## CaF2 (space group Pnma), hole-type charge carriers
r2SCAN with spin–orbit coupling results
remark: The holes are so heavy that they may hop rather than move in bands, which the calculation assumes
Seebeck coefficient at 900 K and a carrier concentration of 1e+18 cm⁻³: 920 uV/K
Seebeck coefficient at 900 K and a carrier concentration of 1e+19 cm⁻³: 722 uV/K
Seebeck coefficient at 900 K and a carrier concentration of 1e+20 cm⁻³: 524 uV/K
Seebeck coefficient at 900 K and a carrier concentration of 1e+21 cm⁻³: 326 uV/K

## Ga5As4Sb (space group I-4m2)
PET-OMAD-S (machine-learned potential) results
remark: without LO-TO splitting
highest Γ-point phonon frequency: 260 1/cm

## TaPt2S2Se4 (space group Cm), atomically thin sheet, 1-layer-thick film
rVV10 results
remark: doubtful
E_vac − E_F: 4.92 eV

## Th2IrI2 (space group C2/m)
r2SCAN+rVV10 results
D(E_F) with spin-orbit interaction: 0.57 per eV per atom

## B6P (space group R-3m)
DFT (r2SCAN) results
hole eff. mass (ab plane): 1.1 m_0
m_h* along c: 0.42 m_0

## Th3PN3 (space group R-3)
DFT (r2SCAN) results
Th-site V_zz: 46.5 ×10²¹ V/m²
electric field gradient asymmetry η at the thorium nucleus: 0.40
abs(C_Q) for Th: 3498 MHz
highest NQR transition frequency for Th: 1019 MHz
P-site V_zz: 0.24 ×10²¹ V/m²
electric field gradient asymmetry η at the phosphorus nucleus: 0.00

## KOsBr6 (space group R-3m), Os-189 Moessbauer spectrometry
r2SCAN+rVV10 results
Os isomer shift relative to a ¹⁸⁹Ir source: 0.34 mm/s

## Sc3Ni2Rh (space group P4/mmm)
DFT (r2SCAN) results
Bader volume averaged over Sc sites: 10.6 Å^3
Bader volume averaged over Ni sites: 20.3 Å^3
Bader volume averaged over Rh sites: 23.2 Å^3

## Ca7Ag16CuTe16 (space group Cm)
HSEsol results
crystal density: 6.46 g/cm3
energy relative to the most stable decomposition products: 19 meV/atom

## BaFe2Se3 (space group Pnma)
DFT (PBEsol) results
unit-cell edge length a: 11.418 Å
b-axis length: 5.302 Å
lattice constant c: 8.890 Å
observed: a = 11.883, b = 5.414, c = 9.141 Å (5 K, diffraction, on the paper's own axes)

## P3_121 BeF2(10-10)/P2/c ScNbO4(010) heterojunction
r2SCAN+rVV10 with HSE06 band edges results
valence band lineup (film measured from the substrate): -2.19 eV
conduction band lineup (film measured from the substrate): 3.73 eV

## TlTaBr6 (space group C2/c)
r2SCAN+rVV10 results
average volume per atom: 32.2 Å³ per atom

## cubic Y2O3 (space group Ia-3), pair made of a substitutional Ge impurity at the Y site and a substitutional Hf impurity at the Y site
DFT (r2SCAN) results
energy of the lowest-lying structure found with net charge +2 and pair distance 5.31 Å, referenced to the closest pair: 0.12 eV
energy of the lowest-lying structure found with net charge +2 and pair distance 5.35 Å, referenced to the closest pair: 0.08 eV

## YGaOSe2 (space group P4/nmm), fixed YInOSe2 cell
MACE-MPA-0 (machine-learned potential) results
min. optical phonon freq. at Γ (imag. as negative): -103.6 1/cm

## Ba2Pd4In5 (space group Fmmm)
DFT (r2SCAN) results
unscreened Drude plasma energy: 3.93 eV
minimum Drude plasma frequency over polarization directions: 3.50 eV
first (lowest) plasmon energy: 10.43 eV
plasmonic quality factor −ε_1/ε_2 at 633 nm: 1.0
total solar absorptance of an opaque surface: 36 %
daylight transmittance of a 10 nm film: 46 %

## K4HClBr2 (space group P2/m)
DFT (PBEsol) results
remark: doubtful
harmonic mean of the directional hole effective masses: 4.785 m_0

## calcium ferrite-type NaTi2O4
r2SCAN+U results
daylight transmittance of a 10 nm film: 92 %
width of the energy range where the principal components of Re ε differ in sign: 0.73 eV
avg. Im ε_inter for λ from 800 to 2500 nm: 0.86

## TaAlSi (space group P3_112)
RPA@r2SCAN results
ΔH_f: -0.34 eV per atom

## Na3SbS3 (space group P2_13)
DFT (r2SCAN) results
clamped-ion dielectric permittivity ε(∞): 4.57
ionic dielectric constant: 7.11
refractive index: 2.14
optical birefringence: 0.000
sub-bandgap reflectance: 0.131
electronic contribution to the polarizability: 21.1 Å³ per formula unit

## SrTiSi3O9 (space group P-6c2), (11-20) face, O termination above half a plane of Si2O6, Si and 2 O
DFT (r2SCAN) results
position of filled surface states above the valence band edge: 2.28 eV
depth of empty surface states below the conduction band minimum: 0.10 eV
isotropic surface stress f (tensile positive): 1.2 N/m

## La2Pt3AgAl4 (space group P-4m2)
DFT (r2SCAN) results
plasma energy ħω_p: 4.23 eV
Fermi velocity v_F (rms): 4.44 ×10⁵ m/s
product of resistivity and mean free path: 13.1 ×10⁻¹⁶ Ω m²
ħω_p,min: 2.88 eV
largest principal value of ω_p: 4.76 eV
ρλ product along the best axis: 10.3 ×10⁻¹⁶ Ω m²

## alpha-GeSe, -0.5% [010] uniaxial strain
r2SCAN+rVV10 results
min. optical phonon freq. at Γ (imag. as negative): 32.99 1/cm

## MoO2Br2 (space group Cc)
r2SCAN+rVV10 results
n(Mo 4d) per atom summed over filled states: 3.6
band center ε_4d − E_VBM of occupied Mo states: -4.47 eV
n(O 2p) per atom summed over filled states: 4.6
band center ε_2p − E_VBM of occupied O states: -3.97 eV
n(Br 4p) per atom summed over filled states: 5.2
band center ε_4p − E_VBM of occupied Br states: -1.30 eV

## brookite TiO2, substitutional Ga impurity at the Ti site, optimal growth conditions for forming the defect
r2SCAN with HSE06 band edges results
defect formation energy ΔH_D,q (q = +2, E_F = E_V): 0.30 eV
defect formation energy ΔH_D,q (q = -1, E_F = E_V): 2.63 eV

## Zn3MnSe4 (space group P-43m)
DFT (r2SCAN) results
elastic shear modulus: 25 GPa
Young's modulus: 66 GPa

## MgZn5S4Se2 (space group P3m1), biaxially strained by +1% in the (0001) plane
DD-PBE0 results
theoretical band gap E_g: 2.95 eV

## Rb2BrCl5 (space group R-3m), (10-10) face
r2SCAN+rVV10 results
surface energy γ: 0.22 J/m^2

## glassy Si–Sr–Al–O (21.4 at.% Si, 9 at.% Sr, 7.1 at.% Al and 62.5 at.% O)
r2SCAN+rVV10 results
remark: a learned potential made the glass
constant-volume specific heat (harmonic approximation, 100 K): 0.254 J/(g K)
constant-volume specific heat (harmonic approximation, 150 K): 0.376 J/(g K)
constant-volume specific heat (harmonic approximation, 200 K): 0.476 J/(g K)
constant-volume specific heat (harmonic approximation, 250 K): 0.557 J/(g K)
constant-volume specific heat (harmonic approximation, 300 K): 0.624 J/(g K)
constant-volume specific heat (harmonic approximation, 400 K): 0.723 J/(g K)

## AgRhS2 (space group P63/mmc)
hybrid DFT (HSE06) results
theoretical band gap E_g: 1.63 eV

## BaIn2O4 (space group P2_1/m)
DFT (r2SCAN) results
electron effective mass along a: 0.31 m_0
electron effective mass along [010]: 0.33 m_0
effective electron mass along c*: 0.41 m_0

## MgCuP (space group P6_3mc), (10-10) face, film thickness 13.7 Å
hybrid DFT (HSE06) results
remark: doubtful: the run may have ended in a false, metastable or unconverged electronic or spin state
theoretical band gap E_g: 0.00 eV

## Ta2Nb2CN (space group P3m1), biaxially strained by +2% in the (0001) plane
r2SCAN+SOC results
electronic density of states near the Fermi level (within about 0.2 eV): 0.379 states/eV per atom
ΔE vs. the undeformed cell: 15.24 meV/atom
mean biaxial stress (tension positive): 8.803 GPa